Simulation summary

According to self-consistent phonons (a learned potential corrected by r²SCAN, on DFT's structure as the potential relaxed it when warm), Ge5 Si1 (No. 44) (temperature: 300) has a vibrational entropy at 300 K by SCPH in a potential corrected to r2SCAN of 174.0 J/(mol K), a temperature from which it is stable by SCPH in a potential corrected to r2SCAN of 0.0 K and an anharmonicity σ, without zero-point motion, at 300 K by SCPH in a potential corrected to r2SCAN of 0.15.
According to harmonic phonons (r²SCAN+U, with PBEsol+U's Born charges), F3 Li7 Mn2 O6 (No. 12) has a mean phonon frequency by r2SCAN+U of 390 cm⁻¹, a top of the phonon spectrum by r2SCAN+U of 729 cm⁻¹, a zero-point energy by r2SCAN+U of 72.5 meV per atom and a harmonic heat capacity at 298 K by r2SCAN+U of 333 J/(mol K).
At the self-consistent phonons (a learned potential corrected by r²SCAN+rVV10, on DFT's structure as the potential relaxed it when warm) level, cesium bismuthide (Cs3Bi) (No. 225) (temperature: 300) shows a vibrational free energy at 300 K by SCPH in a potential corrected to r2SCAN of -123.9 meV per atom and a vibrational entropy at 300 K by SCPH in a potential corrected to r2SCAN of 256.4 J/(mol K).
As measured, ZnCO3 (R-3c) has a linear thermal expansion coefficient of 9.07 10⁻⁶/K (calcite type, in the basal plane, 298 K), a heat capacity of 79.71 J/(mol K) (smithsonite, 298 K) and a standard entropy of 82.43 J/(mol K) (298 K). At the PET-OMAD-S (machine-learned potential) level, smithsonite (zinc carbonate) (ZnCO3) (No. 167) shows a lowest optical phonon at the zone centre (negative if imaginary) of 141.7 cm⁻¹, a mean linear thermal expansion coefficient at 300 K of 9.932 10⁻⁶/K, a mean Grüneisen parameter at 300 K of 1.300, a heat capacity at constant pressure at 300 K of 80.00 J/(mol K) and an entropy at 298.15 K of 81.55 J/(mol K).
According to PBEsol+DMFT at 600 K with a fixed double counting, tetragonal CoS (P4/nmm) (double counting: fixed, kelvin: 600) has a magnetic ions' share of the states at the poorer edge of the gap by DMFT, taken as 0 if there is no gap or a wide band sets it of 0.0 % and an electronic heat capacity coefficient by DMFT of 9.6 mJ/(mol K²).
At the a learned potential, quasi-harmonic to first order, at constant pressure, on a structure that the potential relaxed and DFT didn't level, B2 Be1 C2 (No. 59) shows a heat capacity at constant pressure at 300 K by a learned potential of 55.5 J/(mol K).
At the PET-OMAD, harmonic (on a structure that the potential relaxed and DFT didn't) level, Cs2 Cu1 Sb1 (No. 63) (element: Cu) shows a ratio of the lowest phonon gap's upper edge to its lower (1 if there is no gap) by a learned potential of 1.46, a zero-point energy by a learned potential of 14.2 meV per atom, a vibrational entropy at 298 K by a learned potential of 220.4 J/(mol K), a harmonic heat capacity at 298 K by a learned potential of 98.0 J/(mol K), a mean frequency of Cu's vibrations by a learned potential of 105 cm⁻¹ and a root-mean-square displacement of Cu along one axis at 298 K by a learned potential of 0.219 Å.
At the self-consistent phonons (a learned potential corrected by r²SCAN, on DFT's structure as the potential relaxed it when warm) level, Ac1 Cs2 I1 O6 (No. 225) (temperature: 300) shows a vibrational entropy at 300 K by SCPH in a potential corrected to r2SCAN of 256 J/(mol K) and a temperature from which it is stable by SCPH in a potential corrected to r2SCAN of 0.0 K.
According to r²SCAN+rVV10, quasi-harmonic to first order, at constant pressure, with the electrons' part, if any, rocksalt ytterbium telluride (YbTe) has a heat capacity at constant pressure at 300 K by r2SCAN of 50.8 J/(mol K).
Experimentally, NbO (Pm-3m) has a band gap of 0 eV (a metal, no gap). Experimentally, NbO (ordered defect NaCl, Pm-3m) has a Sommerfeld coefficient of 2.48 mJ/(mol K²). According to PBEsol+DMFT at 600 K, paramagnetic, niobium monoxide (NbO) (No. 221) (double counting: following, kelvin: 600) has a paramagnet's gap by DMFT of 0.0 eV, a mass enhancement by DMFT of 1.1, an electronic heat capacity coefficient γ by DMFT, per formula unit of 2.6 mJ/(mol K²), a paramagnet's largest lasting local moment along one axis by DMFT of 0.1 μB and a largest instantaneous local moment along one axis by DMFT of 1.58 μB.
According to PBEsol, harmonic, Ac2 Cu1 Rb1 Se3 Te1 (No. 63) (element: Rb) has a ratio of the lowest phonon gap's upper edge to its lower (1 if there is no gap) by PBEsol of 1, a zero-point energy by PBEsol of 18.2 meV per atom, a vibrational entropy at 298 K by PBEsol of 376.8 J/(mol K), a mean frequency of Rb's vibrations by PBEsol of 56 cm⁻¹, a mean force constant of Rb by PBEsol of 17 N/m and a root-mean-square displacement of Rb along one axis at 0 K by PBEsol of 0.0606 Å.
According to PET-OMAD, harmonic, on a structure that the potential relaxed and DFT didn't, Ag2BaO2 (I41/amd) (element: Ba) has a ratio of the lowest phonon gap's upper edge to its lower (1 if there is no gap) by a learned potential of 1.53, a zero-point energy by a learned potential of 36.8 meV per atom, a vibrational entropy at 298 K by a learned potential of 178.5 J/(mol K), a mean frequency of Ba's vibrations by a learned potential of 92 cm⁻¹, a mean force constant of Ba by a learned potential of 81 N/m and a root-mean-square displacement of Ba along one axis at 0 K by a learned potential of 0.0401 Å.